Crystal & Space group & Case & Method & Remark & Result & experimental value \\
\hline
Ta$_{2}$Rh$_{5}$Pt & No. 55 & - & r2SCAN & - & Re(ε) at 633 nm 27; dielectric loss factor ε″ at 633 nm wavelength 36 & - \\
K$_{2}$UO$_{4}$ (potassium uranate) & No. 139 & - & r2SCAN & - & U–O nearest-neighbor distance 1.93 Å; K–O nearest-neighbor distance 2.68 Å & - \\
LiTl$_{2}$ScCl$_{6}$ & No. 225 & - & r²SCAN+rVV10 & - & ⟨V$_{Bader}$⟩(Li) 3.5 Å³; ⟨V$_{Bader}$⟩(Tl) 30.5 Å³; ⟨V$_{Bader}$⟩(Sc) 9.4 Å³; ⟨V$_{Bader}$⟩(Cl) 28.4 Å³ & - \\
NaCrW$_{2}$O$_{8}$ & No. 13 & - & r²SCAN+U & - & distance to the convex hull 0.0 meV/atom; calculated density 6.81 g/cm³ & - \\
K$_{2}$(N$_{3}$)Br & No. 127 & - & r2SCAN & - & Br NQCC (absolute value) 5.52 MHz; position of the highest-frequency peak in the bromine NQR spectrum 2.82 MHz & - \\
ZnCoGeO4 & P4122 & - & r²SCAN+U & - & modulus of rigidity 78.3 GPa; E 206 GPa; transverse contraction ratio 0.32; calculated density 5.96 g/cm³; hydrostatic bulk modulus 186 GPa; universal anisotropy index A^U 0.59 & - \\
Ca$_{2}$CuP & No. 11 & - & HSE06 & - & computed bandgap 0.19 eV & - \\
La$_{3}$SiO$_{2}$N$_{3}$ & No. 42 & - & r2SCAN & - & incompressibility 143 GPa & - \\
LuBiO$_{4}$ & No. 88 & - & r2SCAN & - & E$_{form}$ -2.17 eV/atom & - \\
AgCrF$_{6}$ & No. 2 & - & r²SCAN+U & without LO-TO splitting & highest Γ-point phonon frequency 640 1/cm & - \\
GdTaO4 & P2/c & - & r2SCAN & - & absolute value of the spin moment μ$_{S}$ at the Gd site (SOC included) 6.84 μ_B & - \\
MgTe (magnesium telluride) & No. 166 & - & rVV10 & - & cell volume per atom 33.4 Å³/atom & MgTe (P63mc): volume 32.42 Å³/atom (diffraction) \\
Sc2Se3 & C2/m & - & r²SCAN with spin–orbit coupling & The undoped crystal's own electrons and holes change the coefficient by 10 μV/K or more up to 10¹⁸ per cm³ at 900 K, and the second set's often at heavier doping and lower temperature too. Those values hang on the gap, and on giving electrons and holes the same relaxation time. r2SCAN usually makes a gap too narrow. HSE06 gives these bands a gap of 1.24 eV & electrical conductivity per relaxation time σ/τ of the undoped material in its most conductive direction at 600 K 0.0031 ×10¹⁸ per Ω m s; electrical conductivity per relaxation time σ/τ of the undoped material in its most conductive direction at 900 K 0.076 ×10¹⁸ per Ω m s; undoped electrical conductivity normalised by relaxation time τ (second principal axis, 600 K) 0.0029 ×10¹⁸ per Ω m s; undoped electrical conductivity normalised by relaxation time τ (second principal axis, 900 K) 0.070 ×10¹⁸ per Ω m s; electrical conductivity divided by relaxation time (undoped, third-best conducting axis, 600 K) 0.0026 ×10¹⁸ per Ω m s; electrical conductivity divided by relaxation time (undoped, third-best conducting axis, 900 K) 0.065 ×10¹⁸ per Ω m s & - \\
C$_{16}$H$_{16}$ClNO$_{4}$ & No. 9 & - & r²SCAN+rVV10 & - & computed min. direct gap 3.19 eV & - \\
Ba$_{2}$BiAlS$_{5}$ & No. 36 & (010) surface, outermost layer S, subsurface S, from the bulk band edges & HSE06 & - & surface EA 3.87 eV & - \\
BaWF$_{7}$ & No. 14 & - & r²SCAN+U & - & elastic constant C$_{11}$ 31.8 GPa; elastic constant C$_{12}$ 19.2 GPa; elastic constant C$_{13}$ 17.1 GPa; elastic constant C$_{22}$ 40.9 GPa; elastic constant C$_{23}$ 17.6 GPa; elastic constant C$_{33}$ 38.4 GPa & - \\
Hf$_{3}$ZrO$_{8}$ & No. 1 & - & HSE06 & - & computed min. direct gap 5.57 eV; computed band gap in the presence of spin-orbit coupling 5.51 eV & - \\
CsNiHfS$_{3}$ & No. 2 & - & r2SCAN & - & E$_{form}$ -1.46 eV/atom & - \\
HfCu8Au3 & R3m & - & r2SCAN & - & (ρλ)_max (worst transport axis) 25.5 ×10⁻¹⁶ Ω m² & - \\
MnPd9Sn2 & P4/mmm & - & r2SCAN & - & volume dependence of the magnetic moment, ∂ln m/∂ln V 0.23; hydrostatic bulk modulus 164 GPa & - \\
MgNiCo$_{5}$O$_{12}$ & No. 1 & - & r²SCAN+U+rVV10 & - & elastic constant C$_{24}$ 0.5 GPa; elastic constant C$_{25}$ 3.0 GPa; elastic constant C$_{26}$ -0.4 GPa; elastic constant C$_{34}$ 0.2 GPa; elastic constant C$_{35}$ -0.2 GPa; elastic constant C$_{36}$ -0.1 GPa & - \\
Zn$_{2}$Co$_{3}$ReAsS$_{7}$ & No. 215 & (100) surface, nonmagnetic calculation & r2SCAN & - & surface energy 1.24 J m-2 & - \\
InGaAlTe$_{3}$ & No. 8 & - & rev-vdW-DF2 & - & effective mass of electrons 0.22 m₀ & - \\
Cs$_{3}$BeCl$_{5}$ & No. 140 & - & r²SCAN+rVV10 & - & electron mass m* in the basal (ab) plane 0.40 m₀; electron effective mass along c 0.39 m₀ & - \\
Zr(0001)/rutile-structured ZnF$_{2}$(110) & - & - & r²SCAN+rVV10 with HSE06 band edges & the interface didn't stay intact & E$_{c}$ − E$_{F}$ at the interface 0.63 eV & - \\
hexagonal lanthanum phosphate & - & at 600 kelvin & r2SCAN & - & a-axis lattice thermal conductivity 1.8 W/m-K; b-axis lattice thermal conductivity 1.8 W/m-K; phonon thermal conductivity parallel to c 3.1 W/m-K & - \\
C$_{14}$H$_{10}$IN$_{3}$O$_{2}$ & No. 2 & - & r²SCAN+rVV10 & - & number of electrons in occupied 2p states per C atom 2.8; occupied C 2p band centre relative to the VBM -4.80 eV; number of electrons in occupied 1s states per H atom 0.7; occupied H 1s band centre relative to the VBM -5.84 eV; number of electrons in occupied 2p states per O atom 4.3; occupied O 2p band centre relative to the VBM -3.73 eV & - \\
In0.1875Al0.25Ga0.5625N/Al0.5625Ga0.4375N on GaN(0001) & - & - & HSE06 with spin–orbit coupling & this method failed a lab check: barrier for holes & valence band offset ΔE$_{v}$ (positive if lower in Al$_{0.5625}$Ga$_{0.4375}$N) 0.301 eV & - \\
Ag$_{2}$InAlO$_{2}$Se$_{2}$ & No. 1 & - & MACE-MPA-0 (machine-learned potential) & - & frequency of the lowest Γ-point optical mode (negative values denote imaginary frequencies) 26.83 1/cm & - \\
C$_{18}$H$_{24}$I$_{2}$ & No. 2 & - & r²SCAN+rVV10 shifted to the HSE06 gap & - & photon energy at which the direct absorption coefficient reaches 1 μm⁻¹ 4.46 eV; computed absorption onset relative to the band gap 0.16 eV; photon energy at which the direct absorption coefficient reaches 10 μm⁻¹ 4.81 eV; α$_{dir}$(589 nm) 0.00 per μm; limiting efficiency of a 0.5-micrometre-thick solar cell based on the direct absorption spectrum 0.0 % & - \\
MoSeTe on MoSe2 & - & - & r²SCAN+rVV10 with HSE06 band edges & - & conduction band offset ΔE$_{c}$ (positive if lower in MoSe$_{2}$) 0.365 eV & - \\
RuRhCuSi & No. 216 & - & r2SCAN & - & L* 76; CIELAB a* (+ red, − green) -2; CIE b* 4; metric chroma C*$_{ab}$ 4 & - \\